Formula, Space group, System, Method, Remark, Result, observed
SrHg4As2, "R-3m, rhombohedral", -, PET-OMAD-S (machine-learned potential), -, formation energy from the elements -0.2 eV/atom, -
Pb on top of CdTe (001), -, -, r2SCAN meta-GGA, -, interfacial energy 0.30 J m⁻², -
FeNbB4, "P6/mmm, hexagonal", -, r2SCAN meta-GGA, -, volume per atom 8 A^3/atom, -
Pt2PdSe4, "Fd-3m, cubic", -, r2SCAN meta-GGA, -, formation energy from the elements -0.4 eV/atom, -
Fe3O4, Cmcm, -, r2SCAN+U, -, shear modulus G 79.8 GPa; Young's modulus 211 GPa; Poisson's ratio 0.32; crystallographic density D_x 5.56 g cm⁻³; modulus of hydrostatic compression 196 GPa; universal elastic anisotropy index 0.56, "Fe3O4 (Fd-3m): density 5.18 g/cm³ (298 K); Fe3O4 (magnetite (spinel), Fd-3m): bulk modulus 183 GPa (298 K, isothermal, K' fixed at 4.0, X-ray diffraction); Fe3O4 (magnetite, Fd-3m): Young's modulus 230.3 GPa (298 K, average value), Poisson's ratio 0.26 (isotropic mean value for mineral); Fe3O4 (magnetite, inverse spinel, Fd-3m): shear modulus 60.3 GPa (single crystal, VRH average from single-crystal constants, GHz ultrasonic interferometry)"
Sr(ClO4)2·4H2O, "P-1, triclinic", -, r2SCAN+rVV10 shifted to the HSE06 gap, -, "E_onset (direct absorption, α = 1/μm) 8.21 eV; calculated onset energy in excess of the band gap E_g 0.43 eV; E_onset (direct absorption, α = 10/μm) 9.28 eV; absorption coefficient at 589 nm from direct transitions 0.00 per μm; maximum theoretical PV efficiency for a 0.5-micrometer-thick absorber (direct absorption only) 0.0 %", -
SnAuMn, "F-43m, cubic", -, r2SCAN meta-GGA, -, ω_p 5.89 eV; square root of the mean-square Fermi velocity 10.1 ×10⁵ m/s; product of electrical resistivity ρ and carrier mean free path λ 15.2 ×10⁻¹⁶ Ω m²; spin polarisation of the current 76 %, -
AlSe, P63mc, -, r2SCAN+rVV10 and r2SCAN, -, hole polaron coupling constant (Froehlich alpha) 0.673; hole polaron stabilization energy 29 meV; polaronic hole mass 0.62 m₀; mean LO phonon frequency ω_LO 42 meV, -
Al3CuP2Se2, "P-4m2, tetragonal", -, r2SCAN + SOC, "The undoped crystal's own electrons and holes change the coefficient by 10 μV/K or more up to 10¹⁸ per cm³ at 900 K, and the second set's often at heavier doping and lower temperature too. Those values hang on the gap, and on giving electrons and holes the same relaxation time. r2SCAN usually makes a gap too narrow. HSE06 gives these bands a gap of 1.87 eV", S_undoped(600 K) -570 μV/K; S_undoped(900 K) -409 μV/K, -
GaRu2La2, "C2/c, monoclinic", -, r2SCAN meta-GGA, -, real part of the relative permittivity at 633 nm 5.8; imaginary relative permittivity (2nk) at 633 nm 28, -
Bi3O4Cl, C2/c, -, r2SCAN meta-GGA, -, mean Bi on-site force constant 232 N/m; mean O on-site force constant 160 N/m; mean Cl on-site force constant 25 N/m, -
Fe4EuCaSi4, "Cmmm, orthorhombic", -, r2SCAN meta-GGA, doubtful: it relaxed to a cell whose proportions differ from the given one's by over 8%, formation energy from the elements -0.4 eV/atom, -
Al5Ru3, "P2/m, monoclinic", -, HSE06 hybrid DFT, -, incompressibility 132 GPa, -
Tl2CuHgBr6, C2/m, -, r2SCAN+rVV10 shifted to the HSE06 gap, -, "calculated onset energy in excess of the band gap E_g 0.04 eV; E_onset (direct absorption, α = 10/μm) 1.99 eV; maximum theoretical PV efficiency for a 0.5-micrometer-thick absorber (direct absorption only) 20.0 %", -
Gd3GaO6 (110)/SrSiO3 (11-1), -, -, r2SCAN+rVV10, -, W_sep 0.94 J m⁻²; minimum atom–atom distance between film and substrate 2.28 angstrom; dipole-induced potential shift at the interface -0.20 eV, -
U2Tl3LiS6, "C2/m, monoclinic", -, HSE06 hybrid DFT, -, calculated smallest direct gap 2.28 eV, -
RbBr·H2O, Pmma, -, r2SCAN+rVV10, -, formation energy from the elements -1.4 eV/atom, -
Au2Zn3Al, Cmcm, -, r2SCAN meta-GGA, -, ρλ product along the least favorable axis 30.6 ×10⁻¹⁶ Ω m², -
Y3LuO6, "C2, monoclinic", -, r2SCAN meta-GGA, -, electron effective mass for density of states calculations 0.53 m₀; conduction-band effective DOS at 300 K 9.6e+18 cm^-3; energy distance from the lowest conduction band to the next 0.51 eV; hole effective mass m_h* 5.4 m₀; m_h* (DOS) 9.8 m₀; hole effective density of states (Nv) at 300 K 7.7e+20 cm^-3, -
R-3m KHoS2(0001) on Pmn21 Ag3PS4(100), -, -, r2SCAN+rVV10 with HSE06 band edges, 4f levels left out, valence band lineup (KHoS2 measured from Ag3PS4) 0.65 eV; conduction band lineup (KHoS2 measured from Ag3PS4) 1.54 eV, -
Sc3MgNbP5, P63mc, (10-17) surface, r2SCAN meta-GGA, -, surface formation energy 1.3 J m⁻², -
FeK3O3, "C2/m, monoclinic", -, r2SCAN+U and HSE06, -, ε(0) 8, -
ordered W0.5Mo0.5S2, "P-6m2, hexagonal", "P-6m2-type order, 50% pairs of dissimilar atoms", HSE06+D3, -, volume per atom 18 A^3/atom, -
NbScO4, "C2/m, monoclinic", for T = 300 K, r2SCAN meta-GGA, -, phonon frequency at which cumulative κ_lat reaches 50% of the total 75 1/cm; phonon frequency at which cumulative κ_lat reaches 90% of the total 283 1/cm, -
mullite-type Ga4Bi2O9, -, -, HSE06 hybrid DFT, -, calculated band gap 4.2 eV, band gap 2.75 eV (powder)
CuLaTe2, "P21/c, monoclinic", (1 1 1) slab, r2SCAN+rVV10, -, surface formation energy 0.5 J m⁻², -
Al2AuRu, "P4/mmm, tetragonal", -, r2SCAN meta-GGA, -, D(E_F) with spin-orbit interaction 0.26 per eV per atom, -
ordered Mg0.2Hg0.8S0.6Te0.4, "I-4m2, tetragonal", -, r2SCAN meta-GGA, doubtful: the gap is so narrow that the bands may be inverted, average electron effective mass 0.03 m₀, -
ordered W0.1875Mo0.8125, "Amm2, orthorhombic", "neutral point defect Mo_W (next to 7 Mo and 1 W), 32-atom supercell", HSE06 hybrid DFT, -, DOS within ~0.4 eV of E_F 0.451 states/eV per atom, -
Ti3P, "Pnma, orthorhombic", (2 1 0) slab, DFT (PBEsol), -, surface formation energy 2.5 J m⁻², -
ordered Ga0.5Al0.5Sb, "I-42d, tetragonal", -, r2SCAN + SOC, "The undoped crystal's own electrons and holes change the coefficient by 10 μV/K or more up to 10¹⁸ per cm³ at 900 K, and the second set's often at heavier doping and lower temperature too. Those values hang on the gap, and on giving electrons and holes the same relaxation time. r2SCAN usually makes a gap too narrow. HSE06 gives these bands a gap of 1.23 eV", intrinsic Seebeck coefficient at 600 K with DOS scattering 74 μV/K; intrinsic Seebeck coefficient at 900 K with DOS scattering 116 μV/K, -
Cu2PbF6, "C2/m, monoclinic", -, r2SCAN shifted to the HSE06 gap, -, long-wavelength refractive index 1.60; optical permittivity ε_opt 2.54; refractive index at 589 nm 1.61; Δn (long-wavelength limit) 0.065; Δn at 589 nm 0.070; Abbe's number 45, -